1. CsKNpS3 [C2/c]: hybrid DFT (HSE06) theoretical VBM–CBM gap 2.2 eV
2. Br4FeTl [I41/amd]: hybrid DFT (HSE06) theoretical VBM–CBM gap 2.8 eV
3. Li2Ca(CO3)2 [R-3]: hybrid DFT (HSE06) theoretical VBM–CBM gap 6.5 eV
4. Co8InZr3 [P3m1]: DFT (r2SCAN) theoretical VBM–CBM gap 0.0 eV
5. AgCeCsSe3 [P21/m]: hybrid DFT (HSE06) theoretical VBM–CBM gap 1.1 eV
6. SiGe7 [P-4m2], at 1.5 GPa: B3PW91 theoretical VBM–CBM gap 1.3 eV
7. ordered Hf0.25Zr0.75Al2 [P3m1]: DFT (r2SCAN) theoretical VBM–CBM gap 0.0 eV
8. Mg2LaZn2 [I4/mmm], -1% biaxial strain in the (110) plane: hybrid DFT (HSE06) theoretical VBM–CBM gap 0.0 eV
9. Al15La3O37Zr5 [Cc]: HISS (remark: doubtful: the cells may differ in a second way, such as a distortion that only some of them made, so their differences needn't come from the stated change) theoretical VBM–CBM gap 6.3 eV
10. AgGa15Ge4Sb8Te4 [Cm]: hybrid DFT (HSE06) theoretical VBM–CBM gap 0.0 eV
11. HfN3TaZr [C2/c]: DFT (LDA) theoretical VBM–CBM gap 0.0 eV
12. Al6Ta, (101) film, about 8 Å thick ({771} on the underlying cubic axes), with Ga for the outermost Al: DFT (r2SCAN) theoretical VBM–CBM gap 0.0 eV
13. Ti2PtAu [P4/mmm], on the lattice of Ti2PtPd: hybrid DFT (HSE06) theoretical VBM–CBM gap 0.0 eV
14. vanthoffite MgNa6O16S4: hybrid DFT (HSE06) theoretical VBM–CBM gap 7.4 eV
15. BIn3N3P [P3m1]: MN15-L theoretical VBM–CBM gap 0.0 eV
16. Hf2PtS2Se4 [Cm], +2% uniaxial strain along [001], other dimensions held: rev-vdW-DF2 theoretical VBM–CBM gap 0.7 eV
17. AgCuIn [I4mm]: DFT (LDA) theoretical VBM–CBM gap 0.0 eV
18. TiV2W [Immm], -1% biaxial strain in the (100) plane: HSE12s theoretical VBM–CBM gap 0.0 eV
19. alpha-O6P2Zn [C2/c]: GW (G0W0 from r²SCAN) theoretical VBM–CBM gap 8.6 eV
20. Cu4Pd [I4/m], +2.25% uniaxial strain along [001]: DFT (LDA) theoretical VBM–CBM gap 0.0 eV
21. In3BN2P2 [P3m1]: vdW-DF3-opt1 theoretical VBM–CBM gap 0.0 eV
22. half-Heusler LiNZn: vdW-DF-cx theoretical VBM–CBM gap 0.6 eV [experiment: band gap = 1.91 eV (at an unstated temperature)]
23. SeTeZr [P21/m], at 2 GPa: HSE06+D3(BJ) theoretical VBM–CBM gap 0.0 eV
24. NiS2, (100) film, about 9 Å thick: hybrid DFT (HSE06) theoretical VBM–CBM gap 0.0 eV
25. AuBa2Pd4Sb3 [P-4m2]: DFT (r2SCAN) theoretical VBM–CBM gap 0.0 eV
26. Na4P2Zn [R-3m]: hybrid DFT (HSE06) theoretical VBM–CBM gap 1.6 eV
27. Fe9O10 [P-1]: hybrid DFT (HSE06) theoretical VBM–CBM gap 1.7 eV
28. DyMgAg [P-62m]: DFT (r2SCAN) (remark: 4f levels left out) theoretical VBM–CBM gap 0.0 eV
29. Fe4Nb2O9 [Cc]: hybrid DFT (HSE06) theoretical VBM–CBM gap 2.5 eV
30. Tl2(C2H2O4)(C2O4) [P21/c]: hybrid DFT (HSE06) theoretical VBM–CBM gap 4.1 eV
31. BaLa [Cmmm]: hybrid DFT (HSE06) theoretical VBM–CBM gap 0.0 eV
32. NbNdO4 [I41/amd]: r²SCANh (remark: 4f levels left out) theoretical VBM–CBM gap 5.6 eV